First-principles data

At the r²SCAN+rVV10 level, FeTaTe4 in C2/m shows a 5p-projected electron count per Te site in the occupied bands of 4.2 and an occupied Te 5p band center relative to the Fermi level of -3.39 eV. According to r²SCAN+rVV10 shifted to the HSE06 gap, CH4EuNaO7P2 in P21/c has a direct-transition absorption onset at α = 1 × 10⁴ cm⁻¹ of 3.20 eV, a calculated absorption edge offset above E$_{g}$ of 0.00 eV, a direct-transition absorption onset at α = 10 × 10⁴ cm⁻¹ of 3.21 eV, an α$_{dir}$(589 nm) of 0.00 per μm and an ideal solar cell efficiency for a 0.5 μm thick absorber with direct absorption only of 2.8 %. At the r2SCAN meta-GGA level, Hf4Rh3Cu in I4/mmm shows a reflectance (λ = 450 nm) of 30 %, a reflectance (λ = 550 nm) of 46 %, a reflectance (λ = 633 nm) of 56 % and a reflectance (λ = 650 nm) of 58 %. According to r2SCAN meta-GGA, intermetallic Ca$_{2}$LaGa$_{3}$ in No. 65 has a 3d-projected local density of states at the Fermi level per eV per calcium atom of 0.24, a 5d-projected local density of states at the Fermi level per eV per lanthanum atom of 0.57, a 4f-projected local density of states at the Fermi level per eV per lanthanum atom of 0.099, a 4s-projected local density of states at the Fermi level per eV per gallium atom of 0.037 and a 4p-projected local density of states at the Fermi level per eV per gallium atom of 0.38. According to r2SCAN meta-GGA, intermetallic TaNi$_{2}$Ir in No. 38 has a resistivity–mean free path product along the worst axis of 51.2 ×10⁻¹⁶ Ω m². At the r2SCAN meta-GGA level, intermetallic YNiAl in No. 62 shows a main component V$_{zz}$ of the EFG tensor at Y of 5.68 ×10²¹ V/m², an EFG asymmetry parameter η at the Y site of 0.07, a main component V$_{zz}$ of the EFG tensor at Ni of 5.84 ×10²¹ V/m², an EFG asymmetry parameter η at the Ni site of 0.71, a magnitude of C$_{Q}$(Ni) of 22.9 MHz and a highest Ni NQR frequency of 12.3 MHz. According to HSE06 hybrid DFT, CuO$_{16}$S$_{2}$Sb$_{6}$ in No. 2 has a calculated direct band gap of 2.94 eV and a calculated SOC-corrected band gap of 2.90 eV. At the r²SCAN+D3(BJ) level, potassium lutetium selenide (KLuSe$_{2}$) in No. 164 shows a frequency of the lowest Γ-point optical mode (negative values denote imaginary frequencies) of 85.48 cm-1, a direction-averaged optical dielectric constant of 5.021, a n$_{∞}$ (orientational average) of 2.241 and a birefringence n$_{∥}$ − n$_{⊥}$ relative to the optic axis of -0.289. According to r²SCAN+rVV10, Fr2CuO2 in I4/mmm has a net magnetic moment μ of 0.20 Bohr magnetons per atom. According to r²SCAN+rVV10, the (010) face of barium strontium titanium selenide (BaSrTiSe$_{4}$) in No. 11 (Se-terminated, with BaSrTiSe$_{2}$ beneath) has a calculated surface bandgap E$_{g}$ of 2.04 eV. According to r²SCAN+D3(BJ), 1T-Te$_{2}$Zr (+2% uniaxial strain along [11-20]) has an electronic density of states near the Fermi level (within about 0.2 eV) of 0.209 states/eV per atom, a ⟨v$_{F}$⟩ of 3.684 10⁵ m/s, a strain energy of 2.543 meV atom⁻¹ and a uniaxial tensile stress (negative in compression) of 1.330 GPa. At the HSE06 hybrid DFT level, BaPtAs2 in P2/m shows an atomic volume of 25.4 Å^3/atom. According to r2SCAN meta-GGA, cerium gallium niobium nitride (Ce$_{2}$GaNbN$_{5}$) in No. 36 has an electronic density of states at the Fermi level N(E$_{F}$) of 0.34 per eV per atom. At the r²SCAN + SOC level, CB electrons in α-BO$_{7}$PZn$_{3}$ shows a thermopower at 900 K for a doping level of 1e+18 cm⁻³ of -533 μV/K, a thermopower at 900 K for a doping level of 1e+19 cm⁻³ of -336 μV/K and a thermopower at 900 K for a doping level of 1e+20 cm⁻³ of -154 μV/K. At the r2SCAN meta-GGA level, MgNiGa4 in Cmcm shows a plasma frequency of 5.99 eV, a r.m.s. Fermi speed of 8.45 ×10⁵ m/s, a product of resistivity and mean free path of 12.3 ×10⁻¹⁶ Ω m², a ħω_p,min of 4.78 eV, a Drude plasma energy (maximum over directions) of 6.93 eV and a ρ × λ (best axis) of 9.91 ×10⁻¹⁶ Ω m². At the r2SCAN meta-GGA level, molybdenite (MoS$_{2}$) in No. 194 shows a fixed-lattice dE_VBM/dT at 300 K of -0.01 meV/K, a zero-point renormalization of the valence band maximum at fixed lattice parameters of 2 meV and a fixed-lattice ΔE$_{VBM}$(300 K) of 0.00 meV. At the HSE06 hybrid DFT level, C$_{5}$H$_{5}$AgO$_{4}$ in No. 15 shows a calculated direct band gap of 4.88 eV and a calculated SOC-corrected band gap of 4.37 eV. Experiment gives Mn2SiO4 (Pnma) a shear modulus of 54.6 GPa (ultrasonic resonance) and a Poisson's ratio of 0.315 (300 K, isotropic, derived from measured elastic moduli). According to r2SCAN meta-GGA, Mn2SiO4 in Pnma has an isotropic modulus of rigidity of 50.7 GPa, a polycrystalline elastic modulus E of 135 GPa, a ν$_{iso}$ of 0.328, a C11 of 163 GPa, a C12 of 94.3 GPa and a C13 of 87.7 GPa. At the HSE06 hybrid DFT level, niobium selenide (NbSe) in No. 187 (on the lattice of NbS) shows a calculated band gap of 0.00 eV. At the r²SCAN+rVV10 level, CrSiTe$_{3}$(0001) in No. 148 (terminated by 3 Te, with Si beneath, from the bulk band edges) shows a surface ionization potential of 5.30 eV. At the HSE06 + SOC level, electrons in BaSrZnP2 in Cmc21 shows a thermopower at 300 K for a doping level of 1e+18 cm⁻³ of -396 μV/K, a thermopower at 300 K for a doping level of 1e+19 cm⁻³ of -207 μV/K and a thermopower at 300 K for a doping level of 1e+20 cm⁻³ of -70 μV/K. At the r2SCAN meta-GGA level, C$_{4}$O$_{3}$Y$_{8}$ in No. 12 shows a shear modulus G of 90.6 GPa, a Young's modulus E of 218 GPa, a Poisson coefficient of 0.20, a density of 5.39 g/cc, a bulk modulus of 122 GPa and a universal anisotropic index of 0.02. According to r²SCAN+DMFT at 600 K, barium strontium copper oxide (BaSr$_{2}$Cu$_{3}$O$_{6}$) in No. 191 (double counting: following, kelvin: 600) has a smaller of the magnetic-ion shares of the valence and conduction band edge states in DMFT, taken as 0 when no gap exists or a wide band sets it of 0.00 %. At the r²SCAN+rVV10 level, C$_{14}$H$_{14}$N$_{4}$S$_{2}$ in No. 14 shows an atomic volume of 10.0 Å^3/atom.